Simulation summary

IrB (space group Pnma) was studied in HSE06 (remark: doubtful: it includes the strain energy of another functional's geometry), where its enthalpy of formation equals -0.33 eV per atom.
Tungsten diffusing interstitially in polar orthorhombic HfO2 (space group Pca2_1) (2+ charge state) was studied in r²SCAN, where its E_mig along [1 0 0] equals 2.72 eV, its diffusion barrier in the (0 1 0) plane (upper limit) equals 3.25 eV and its upper limit on E_mig for 3D diffusion equals 3.98 eV.
KHoP4O12 (space group C2/c) was studied in r²SCAN, where its n(O 2p) per atom summed over filled states equals 5.0 and its VBM-referenced center of mass of the occupied O 2p partial DOS equals -2.90 eV.
C20H17O2P (space group Cc) was studied in r2SCAN+rVV10, where its energy above the convex hull equals 180 meV atom⁻¹, its crystal binding energy relative to isolated atoms equals 5.19 eV per atom and its density ρ equals 1.36 g/cm³.
NaTlSO4 (space group P31c) was studied in r²SCAN, where its main component V_zz of the EFG tensor at Na equals 0.25 ×10²¹ V/m², its EFG asymmetry (Na) equals 0.00, its magnitude of the Na quadrupole coupling constant equals 0.617 MHz, its highest zero-field quadrupole resonance frequency of the Na nuclei equals 0.309 MHz, its main component V_zz of the EFG tensor at Tl equals -8.96 ×10²¹ V/m² and its EFG asymmetry (Tl) equals 0.00.
Within r2SCAN+rVV10, the calcium lanthanum uranium sulfide Ca2LaUS6 (space group R3) is found to have a modulus of the U atomic spin moment with SO coupling of 1.10 μ_B.
Within r²SCAN, the Sc-Pd-Al compound Sc2PdAl3 (space group P6_3/mmc) is found to have an on-site magnetic moment m_Sc of 0.31 μ_B and an on-site magnetic moment m_Pd of 0.05 μ_B.
Within HSE06, carbon-site boron (B_C) (next to 3 Ti and 3 V) in Ti5V3C2N2 (space group Cm) (1-in-4 replacement) (remark: doubtful: it includes the strain energy of another functional's geometry) is found to have a substitutional energy of 0.90 eV.
Within PBEsol, CuAu-ordered CuInS2 (space group P-4m2) is found to have a volume per atom of 20.8 Å³/atom. In experiments on CuInS2 (I-42d), the volume is 21.20 Å³/atom (diffraction).
Within r2SCAN+rVV10 with HSE06 band edges, As on Se's site in AgInP2Se6 (space group P-31c) is found to have an emission FWHM at 300 K for hole capture in charge state -1 of 0.28 eV.
Within r2SCAN+rVV10, an interstitial hydrogen atom (H_i) in barium phosphide Ba5P9 (space group Fdd2) is found to have an interstitial hydrogen binding energy of -0.17 eV, a relaxation volume of one H interstitial of 7.3 Å^3 and a difference in total cell magnetic moment (with minus without one interstitial H atom) of 0.00 μ_B.
Sr2GdOsO6 (space group C2/m) was studied in r2SCAN shifted to the HSE06 gap, where its computed absorption onset energy minus bandgap equals 0.71 eV, its E_onset (direct absorption, α = 10/μm) equals 2.99 eV, its direct contribution to the absorption coefficient at 589 nm equals 0.00 per μm and its limiting efficiency of a 0.5-micrometre-thick solar cell based on the direct absorption spectrum equals 5.8 %.
Within HSE06, niobium-site tungsten (W_Nb) in silver niobium sulfide Ag3NbS4 (space group P-43m) is found to have an E(+1/0) - E_VBM of 1.19 eV, an E_CBM - E(+1/0) of 1.37 eV, an E(0/−1) - E_VBM of 2.45 eV and an E_CBM - E(0/−1) of 0.10 eV.
Within HSE06, a neutral Nb vacancy (site 2 of 2) in YLuNb2O8 (space group P2) (24-atom cell, from the pure elements) (remark: doubtful: it includes the strain energy of another functional's geometry) is found to have an E_f of 18.03 eV.
Within r²SCAN, La2CrB10 (space group Pbam) is found to have a volume per atom of 10.8 Å³/atom.
PuP2O7 (space group Pa-3) was studied in r2SCAN+U, where its modulus of the Pu atomic spin moment with SO coupling equals 3.38 μ_B and its total spin mag. moment incl. SO coupling equals 3.83 μB per formula unit.